According to r²SCAN+rVV10, C12H5CrF10O2P (P-1) has an average Bader charge of Cr of 1.08 e, an average Bader charge of H of 0.11 e, an average Bader charge of C of 0.50 e, an average Bader charge of P of 1.41 e, an average Bader charge of O of -1.22 e and an average Bader charge of F of -0.66 e. At the PET-OMAD-S (machine-learned potential) level, rhombohedral GeSi$_8$C (No. 160) (remark: without LO-TO splitting) shows a maximum zone-center phonon frequency (no LO-TO splitting) of 731 cm⁻¹. At the DFT-r2SCAN level, orthorhombic Pr$_2$Cd$_5$ intermetallic (No. 72) shows a K$_0$ of 57 GPa. According to r²SCAN+rVV10, C4H6CuN6S2 (P21/c) has a computed minimum direct band gap of 1.09 eV. According to DFT-r2SCAN, hexagonal PrP$_3$O$_9$·3H$_2$O (No. 174) has a number of electrons in occupied 5d states per Pr atom of 1.1, an occupied Pr 5d band centre relative to the VBM of -3.55 eV, a number of electrons in occupied 1s states per H atom of 0.3, an occupied H 1s band centre relative to the VBM of -6.17 eV, a number of electrons in occupied 3p states per P atom of 1.1 and an occupied P 3p band centre relative to the VBM of -5.63 eV. According to DFT (LDA), ReO3-type CaHfF$_6$ has a lowest Γ-point phonon frequency excluding acoustic modes (imaginary reported as negative) of 18.14 cm⁻¹, an ε$_∞$ (isotropic average) of 1.997, a zero-frequency electronic refractive index (directional average) of 1.413 and a double refraction (n$_e$ − n$_o$) of 0.000. At the r²SCAN with HSE06 band edges level, Sb substituting for Ge (Sb$_{\mathrm{Ge}}$) in CaGeO$_3$ wollastonite (site 2i at 0.23 0.11 0.32) shows a luminescence band width at 300 K for capture of a hole by the defect with charge 0 of 0.79 eV. According to DFT-PBEsol, monoclinic Sc$_6$Zn$_6$SnPb$_2$ intermetallic (No. 12) has an electronic DOS in a window of about ±0.4 eV centered on the Fermi energy of 0.742 states/eV per atom. At the DFT-r2SCAN level, rhombohedral Mg$_2$Co$_3$Ni intermetallic (No. 166) shows a local magnetic moment on Mg of -0.09 Bohr magnetons, a local magnetic moment on Co of 1.82 Bohr magnetons and a local magnetic moment on Ni of 0.56 Bohr magnetons. According to DFT-PBEsol, a neutral Be vacancy (V$_{\mathrm{Be}}$) in tetragonal Sr$_3$BeN$_2$O (No. 123) (28-atom cell, from the pure elements) has a formation enthalpy of 4.81 eV. At the DFT-r2SCAN level, triclinic LiTl$_2$AgF$_8$ (lithium thallium silver fluoride) (No. 2) shows a computed minimum direct band gap of 0.26 eV and a computed E$_g$ (with SOC) of 0.07 eV. At the r²SCAN with HSE06 band edges level, Li substituting for Mg (Li$_{\mathrm{Mg}}$) in tetragonal CuMg$_2$GaS$_4$ (copper magnesium gallium sulfide) (No. 121) (in the growth that favours it most) (remark: further charges may be stable) shows an E$_{form}$ at the VBM (q = 0) of 0.75 eV and an E$_{form}$ at the VBM (q = -1) of 1.48 eV. At the DFT-r2SCAN level, cubic LaYCuAg intermetallic (No. 216) shows a plasma frequency of 4.54 eV, a root-mean-square Fermi velocity of 5.55 ×10⁵ m/s and a ρλ of 13.9 ×10⁻¹⁶ Ω m². According to r²SCAN+D3(BJ), monoclinic C$_{28}$H$_{22}$O$_2$S$_4$ (No. 14) (at 1 GPa) (remark: doubtful: two programs disagree under rVV10) has a cell length c of 20.29 Å and a volume change of -6.504 %. In the lab, C28H22O2S4 (P21/c) shows a = 10.771, b = 5.514, c = 20.877 Å (single crystal, 293 K, single-crystal X-ray diffraction, on the paper's own axes). At the r²SCAN+rVV10 with HSE06 band edges level, Ni substituting for W (Ni$_{\mathrm{W}}$) in orthorhombic WMoSe$_4$ (tungsten molybdenum selenide) (No. 35) (remark: further charges may be stable) shows an ε(1+/0) − E$_v$ of 0.41 eV, an E$_c$ − ε(1+/0) of 1.08 eV, an ε(0/1-) − E$_v$ of 0.44 eV, an E$_c$ − ε(0/1-) of 1.06 eV, an ε(1-/3-) − E$_v$ of 1.31 eV and an E$_c$ − ε(1-/3-) of 0.19 eV. According to DFT-r2SCAN, Ba2Rh5Ge4 (Fmmm) has a number of electrons in occupied 4p states per Ge atom of 2.8 and an occupied Ge 4p band centre relative to E$_F$ of -3.65 eV.